DFT results

| Crystal | Symmetry | Case | Functional | Result | observed |
|---|---|---|---|---|---|
| Mg2GeSiN4 | P21 | - | HSE06@PBE | calculated VBM–CBM gap 5.06 eV | - |
| AgAsSe2 | R-3m | - | hybrid DFT (HSE06) | heat of formation -0.07 eV atom⁻¹ | AgAsSe2 (phase not stated): formation enthalpy -54.4 kJ/mol, or -0.141 eV/atom (298 K, EMF) |
| rhombohedral GeTe | - | at 3 GPa | DFT (PBE) | calculated minimum vertical band gap 0.255 eV | - |
| wurtzite AlN | - | - | DFT (PBEsol) | lowest ω_opt(Γ) (< 0 if imaginary) 235.5 cm⁻¹; lattice thermal conductivity (κ_xx + κ_yy + κ_zz)/3 at room temperature 310.4 W/(m·K); lattice thermal conductivity perpendicular to the c axis at room temperature 323.7 W/(m·K); c-axis lattice thermal conductivity at room temperature 283.9 W/(m·K); Tr(κ_L)/3 at room temperature with zero isotopic mass variance 310.8 W/(m·K) | thermal conductivity 285 W/(m K) (295 K), thermal conductivity 260 W/(m K) (wurtzite), thermal conductivity 285 W/(m K) (300 K) |
| zinc-blende GaSb | F-43m | (001) plane strained biaxially by -1.2% | PBEsol on HSE06 bands with spin–orbit coupling | μ_n (directional avg., T = 300 K) 15480 cm²/Vs; mean electron mobility in the plane of strain at room temperature 15930 cm²/Vs; μ_n (300 K, normal to strain plane) 14570 cm²/Vs; μ_p at room temperature (isotropic average) 2025 cm²/Vs; average μ_h in the strain plane at room temperature 2357 cm²/Vs; μ_h (300 K, perpendicular to the strained plane) 1360 cm²/Vs | unstrained GaSb (cubic, F-43m): hole mobility 1400 cm²/(V s) (300 K); unstrained GaSb (sphalerite, F-43m): electron mobility 4000 cm²/(V s) (298 K) |
| SnBaSb2Te5 | P3m1 | - | HSE06+D3 | atomic volume 32.5 Å³/atom | - |
| Ba2Sr3Cl9 | Pmmn | - | r²SCAN+rVV10 | mass density 3.66 g/cm^3; formation energy with respect to competing phases 68 meV/atom; cohesive energy 4.38 eV atom⁻¹; DOS at the Fermi level 0.42 per eV per atom | - |
| ZnSiAs2 | Pna21 | - | hybrid DFT (HSE06) | calculated smallest valence-to-conduction band separation at the same k-point 1.87 eV; mass density 4.65 g/cm^3; formation energy with respect to competing phases 7 meV/atom | ZnSiAs2 (I-42d): smallest direct gap 2.12 eV (300 K, reflectance spectra); ZnSiAs2 (chalcopyrite, I-42d): density 4.7 g/cm³ |
| LaGeCl7 | P-3 | - | HSEsol | heat of formation -1.70 eV atom⁻¹ | - |
| Rh3ScH2 | R3m | - | PBEsol with the coupling to phonons | linear specific heat coefficient 9.12 mJ/(mol K²) | - |
| TiHfCN | P3m1 | - | DFT (r2SCAN) | heat of formation -0.90 eV atom⁻¹ | - |
| Mo2W2S7Se | Pm | (001) plane strained biaxially by -0.5% | PBE+D3(BJ) | longest Se–neighbour distance in the first coordination sphere 2.522 Å; relative change in the (001) interplanar spacing 0.268 % | - |
| NiCuCl3 | Cmc21 | - | r²SCAN+U | heat of formation -0.77 eV atom⁻¹ | - |
| InAu5Y2 | P4/mmm | - | DFT (r2SCAN) | mass density 12.93 g/cm^3; cohesive energy 4.20 eV atom⁻¹; DOS at the Fermi level 0.44 per eV per atom | - |
| In2Au | Fm-3m | uniaxially strained by +0.5% along [001] | DFT (r2SCAN) | atomic volume 23.7 Å³/atom | unstrained In2Au (Fm-3m): volume 22.91 Å³/atom (diffraction) |
| W2TaAg | Cmm2 | - | DFT (PBEsol) | atomic volume 16.3 Å³/atom | - |